Entropy at 300 K: calculated and measured

rutile-type ZnF2
- calculated, PBEsol: 76.53 J/(K mol ZnF2)
- measured: 73.7 J/(mol K) (standard entropy, 298 K)
- measured: 73.68 J/(mol K) (standard entropy, 298 K)
- measured: 74 J/(mol K) (standard entropy, tetragonal)

rock-salt HfC (Fm-3m)
- calculated, PBEsol: 38.84 J/(K mol HfC)
- calculated, PBE: 40.46 J/(K mol HfC)
- calculated, r²SCAN: 39.36 J/(K mol HfC)
- calculated, PET-OMAD-S (machine-learned potential): 41.58 J/(K mol HfC)
- measured: 9.85 cal/(mol K) (standard entropy, 298 K)
- measured: 40.1 J/(mol K) (standard entropy, 298 K)
- measured: 41.21 J/(mol K) (standard entropy, 298 K)

rock-salt TiN (Fm-3m)
- calculated, r²SCAN: 29.98 J/(K mol TiN)
- calculated, PBEsol: 29.4 J/(K mol TiN)
- calculated, PET-OMAD-S (machine-learned potential): 30.28 J/(K mol TiN)
- calculated, LDA: 28.22 J/(K mol TiN)
- measured: 7.24 cal/(mol K) (standard entropy, S(298.15 K) - S(0 K))
- measured: 30.24 J/(mol K) (standard entropy, osbornite, 298 K)

PbF2 (Fm-3m)
- calculated, PET-OMAD-S (machine-learned potential): 114.5 J/(K mol PbF2)
- calculated, PBE: 115.7 J/(K mol PbF2)
- calculated, r²SCAN: 109.9 J/(K mol PbF2)
- calculated, PBEsol: 110.6 J/(K mol PbF2)
- measured: 27.35 cal/(mol K) (standard entropy, β, 298 K)

CuTlSe2 (I-42d)
- calculated, PBEsol: 171.5 J/(K mol CuTlSe2)
- calculated, PET-OMAD-S (machine-learned potential): 172.6 J/(K mol CuTlSe2)
- measured: 180 J/(mol K) (standard entropy, at 298 K, by electromotive force measurements)
- measured: 176.1 J/(mol K) (standard entropy, 298 K, EMF with Cu4RbCl3I2 solid electrolyte)

hexagonal WC
- calculated, PET-OMAD-S (machine-learned potential): 32.24 J/(K mol WC)
- calculated, PBEsol: 31.54 J/(K mol WC)
- measured: 34 J/(mol K) (standard entropy, α, single crystal)
- measured: 32.091 J/(mol K) (standard entropy, 298 K)
- measured: 7.74 cal/(mol K) (standard entropy, 298 K)
- measured: 32.38 J/(mol K) (standard entropy, 298 K)

scheelite CaWO4
- calculated, r²SCAN: 124.8 J/(K mol CaWO4)
- calculated, PBEsol: 129.9 J/(K mol CaWO4)
- calculated, PET-OMAD-S (machine-learned potential): 131.6 J/(K mol CaWO4)
- measured: 126.4 J/(mol K) (standard entropy, single crystal, 298 K)
- measured: 126.4 J/(mol K) (standard entropy, 298.15 K, evaluated compilation)

matlockite (PbFCl) (P4/nmm)
- calculated, PET-OMAD-S (machine-learned potential): 120.1 J/(K mol PbFCl)
- calculated, PBEsol: 118.1 J/(K mol PbFCl)
- measured: 121.75 J/(mol K) (standard entropy)
- measured: 121.8 J/(mol K) (standard entropy, 298 K)

CoB (Pnma)
- calculated, PET-OMAD-S (machine-learned potential): 29.16 J/(K mol CoB)
- calculated, PBEsol: 29.62 J/(K mol CoB)
- measured: 30.6 J/(mol K) (standard entropy, 298 K)

B1 BaTe
- calculated, r²SCAN: 100.3 J/(K mol BaTe)
- calculated, PBEsol: 100.1 J/(K mol BaTe)
- calculated, PET-OMAD-S (machine-learned potential): 101.9 J/(K mol BaTe)
- calculated, PBE: 102.7 J/(K mol BaTe)
- calculated, LDA: 98.26 J/(K mol BaTe)
- measured: 99.6 J/(mol K) (standard entropy, 298 K)

delafossite CuAlO2 (R-3m)
- calculated, PBE: 67.08 J/(K mol CuAlO2)
- calculated, r²SCAN: 63.72 J/(K mol CuAlO2)
- calculated, PBEsol: 65.6 J/(K mol CuAlO2)
- calculated, PET-OMAD-S (machine-learned potential): 67.84 J/(K mol CuAlO2)
- measured: 67 J/(mol K) (standard entropy, 298 K)
- measured: 16 cal/(mol K) (standard entropy, 298 K)

α-Ta2C (P-3m1)
- calculated, PBEsol: 71.91 J/(K mol Ta2C)
- calculated, PET-OMAD-S (machine-learned potential): 74.4 J/(K mol Ta2C)
- measured: 83.7 J/(mol K) (standard entropy, hexagonal, 298 K)
- measured: 81.6 J/(mol K) (standard entropy, α, hexagonal, 298 K)
- measured: 20.7 cal/(mol K) (standard entropy, 298 K)
- measured: 83.3 J/(mol K) (standard entropy, 298 K)